DFT results

hexagonal NbW3Se6Te2 in P-6m2, -1.6% uniaxial deformation along [1-100]
functional: r2SCAN+D3(BJ)
unit cell dimension a: 3.323 angstrom
unit-cell edge length c: 27.02 angstrom
D_calc: 8.713 g cm⁻³
average nearest-neighbour interatomic distance: 2.588 angstrom
minimum first-shell distance around Se: 2.527 angstrom
longest center-to-vertex distance in the Se coordination polyhedron: 2.547 angstrom

cubic Si3As4 in P-43m, -4.5% uniaxial deformation along [111]
functional: r2SCAN meta-GGA
unit cell dimension a: 5.282 angstrom
D_calc: 4.336 g cm⁻³
average nearest-neighbour interatomic distance: 2.357 angstrom
minimum first-shell distance around As: 2.348 angstrom
longest center-to-vertex distance in the As coordination polyhedron: 2.410 angstrom
⟨ε⊥⟩: 0.922 %

rhombohedral YCuF6 in R-3, Zn at the Cu position, 1-in-4 replacement
functional: r2SCAN meta-GGA
unit cell dimension a: 5.192 angstrom
unit-cell edge length c: 14.24 angstrom
mean dopant–neighbour distance over the 6 closest atoms: 1.922 angstrom
change in average atomic volume: 0.837 %

trigonal TiSi3C4 in P3m1, +2.4% uniaxial deformation along [1-100]
functional: r2SCAN meta-GGA
unit cell dimension a: 3.179 angstrom
unit-cell edge length c: 10.37 angstrom
D_calc: 3.345 g cm⁻³
average nearest-neighbour interatomic distance: 1.909 angstrom
minimum first-shell distance around C: 1.879 angstrom
longest center-to-vertex distance in the C coordination polyhedron: 2.075 angstrom

orthorhombic ScGaAlN3 in Imm2, +0.75% uniaxial deformation along [010]
functional: GGA-PBEsol
unit cell dimension a: 2.995 angstrom
b-axis lattice constant: 4.374 angstrom
unit-cell edge length c: 8.934 angstrom
D_calc: 5.211 g cm⁻³
average nearest-neighbour interatomic distance: 2.066 angstrom
minimum first-shell distance around N: 2.028 angstrom

Hf5Ta in P-62m
functional: r2SCAN meta-GGA
unit cell dimension a: 5.466 angstrom
unit-cell edge length c: 5.013 angstrom
D_calc: 13.74 g cm⁻³
average nearest-neighbour interatomic distance: 3.068 angstrom

Fe6CoNi3 in P4mm, Pt substituting for Ni (site 3 of 3), 8.33% Pt
functional: r2SCAN meta-GGA
unit cell dimension a: 2.517 angstrom
unit-cell edge length c: 18.21 angstrom
mean dopant–neighbour distance over the 12 closest atoms: 2.558 angstrom
change in average atomic volume: 1.376 %

tetragonal HfIr5Al4 in P4/mmm
functional: r2SCAN meta-GGA
unit cell dimension a: 2.974 angstrom
unit-cell edge length c: 16.00 angstrom
D_calc: 14.63 g cm⁻³
average nearest-neighbour interatomic distance: 2.608 angstrom

tetragonal Rb4HfSe4 in I-42m, biaxial ε∥ = +1.5%, (001) plane
functional: HSE06 hybrid DFT
unit cell dimension a: 8.236 angstrom
D_calc: 2.962 g cm⁻³
average nearest-neighbour interatomic distance: 2.894 angstrom
minimum first-shell distance around Hf: 2.521 angstrom
longest center-to-vertex distance in the Hf coordination polyhedron: 2.521 angstrom
out-of-plane strain normal to (001): -0.680 %

bcc Fe
functional: r2SCAN+rVV10
unit cell dimension a: 2.857 angstrom
experiment: a = 2.87 Å (α)

orthorhombic Cu2GeSe3, biaxial ε∥ = -1%, (001) plane
functional: r2SCAN meta-GGA
unit cell dimension a: 3.947 angstrom
b-axis lattice constant: 11.61 angstrom
unit-cell edge length c: 5.607 angstrom
D_calc: 5.645 g cm⁻³
average nearest-neighbour interatomic distance: 2.380 angstrom
minimum first-shell distance around Ge: 2.369 angstrom
experiment: Cu2GeSe3 (Imm2): a = 5.589, c = 5.485 Å (298 K, on the paper's own axes); unstrained Cu2GeSe3 (Imm2): density 5.57 g/cm³

MgCd7S8 in P3m1
functional: r2SCAN meta-GGA
unit cell dimension a: 8.290 angstrom
unit-cell edge length c: 6.731 angstrom
D_calc: 4.425 g cm⁻³
average nearest-neighbour interatomic distance: 2.514 angstrom

BiPOS2 in P4/nmm
functional: r2SCAN+D3(BJ)
unit cell dimension a: 3.725 angstrom
unit-cell edge length c: 12.99 angstrom
D_calc: 5.897 g cm⁻³
average nearest-neighbour interatomic distance: 2.271 angstrom
minimum first-shell distance around S: 2.064 angstrom
longest center-to-vertex distance in the S coordination polyhedron: 2.645 angstrom

rhombohedral La6RuIr2Rh in R3, Y at the La position (site 2 of 2), 1-in-18 replacement
functional: r2SCAN meta-GGA
unit cell dimension a: 7.215 angstrom
unit-cell edge length c: 19.47 angstrom
mean dopant–neighbour distance over the 4 closest atoms: 2.860 angstrom
change in average atomic volume: -0.748 %

RuSn2 in I4/mcm, Y substituting for Ru, 1 in 8
functional: r2SCAN meta-GGA
unit cell dimension a: 6.514 angstrom
unit-cell edge length c: 5.827 angstrom
mean dopant–neighbour distance over the 10 closest atoms: 3.014 angstrom
change in average atomic volume: 5.257 %

monoclinic Li2In2GeSe6 in Cc
functional: BEEF-vdW
unit cell dimension a: 13.061 angstrom
b-axis lattice constant: 7.611 angstrom
unit-cell edge length c: 12.988 angstrom
β angle: 109.88 deg
experiment: a = 12.723, b = 7.453, c = 12.67 Å (single crystal, 296 K, single-crystal diffraction, on the paper's own axes)

orthorhombic YZn2Al2 in Fmmm
functional: r2SCAN meta-GGA
unit cell dimension a: 5.744 angstrom
b-axis lattice constant: 5.763 angstrom
unit-cell edge length c: 10.96 angstrom
D_calc: 5.010 g cm⁻³
average nearest-neighbour interatomic distance: 2.596 angstrom
average bond length from Al to its 4 closest atoms: 2.559 angstrom

rhombohedral TaTiAl10 in R-3, biaxial ε∥ = -1%, (11-20) plane
functional: r2SCAN meta-GGA
unit cell dimension a: 4.959 angstrom
unit-cell edge length c: 26.33 angstrom
D_calc: 4.393 g cm⁻³
average nearest-neighbour interatomic distance: 2.720 angstrom
minimum first-shell distance around Ta: 2.741 angstrom
longest center-to-vertex distance in the Ta coordination polyhedron: 2.890 angstrom

orthorhombic ScCuB in Cmcm
functional: r2SCAN meta-GGA
unit cell dimension a: 3.440 angstrom
b-axis lattice constant: 13.94 angstrom
unit-cell edge length c: 3.126 angstrom
D_calc: 5.288 g cm⁻³
average nearest-neighbour interatomic distance: 2.233 angstrom
separation of the closest pair of atoms: 1.772 angstrom

tetragonal YB2C2 in P4/mbm
functional: r2SCAN meta-GGA
unit cell dimension a: 5.337 angstrom
unit-cell edge length c: 3.584 angstrom
experiment: a = 5.351, c = 3.561 Å (powder X-ray diffraction)

tetragonal La2RuAgC in P4/mmm
functional: r2SCAN meta-GGA
unit cell dimension a: 5.357 angstrom
unit-cell edge length c: 3.900 angstrom

ZrSe2I2 in C2/m
functional: HSE06+D3
unit cell dimension a: 7.293 angstrom
b-axis lattice constant: 12.76 angstrom
unit-cell edge length c: 7.672 angstrom
D_calc: 4.994 g cm⁻³
average nearest-neighbour interatomic distance: 2.648 angstrom
lattice angle β of the conventional cell: 110.4 deg

hexagonal Zr2N2Te in P6_3/mmc, biaxial ε∥ = -1%, (0001) plane
functional: r2SCAN meta-GGA
unit cell dimension a: 3.668 angstrom
unit-cell edge length c: 14.19 angstrom
D_calc: 6.791 g cm⁻³
average nearest-neighbour interatomic distance: 2.344 angstrom
minimum first-shell distance around N: 2.156 angstrom
longest center-to-vertex distance in the N coordination polyhedron: 2.177 angstrom

body-centered cubic Ar, pressure: 4 GPa
functional: HSE06+D3
unit cell dimension a: 3.805 angstrom
D_calc: 2.408 g cm⁻³
average nearest-neighbour interatomic distance: 3.295 angstrom
minimum first-shell distance around Ar: 3.295 angstrom
longest center-to-vertex distance in the Ar coordination polyhedron: 3.295 angstrom
change in cell volume: -35.67 %
experiment: Ar (solid, Fm-3m) at ambient pressure: density 1656 kg/m³ (solid at low temperature)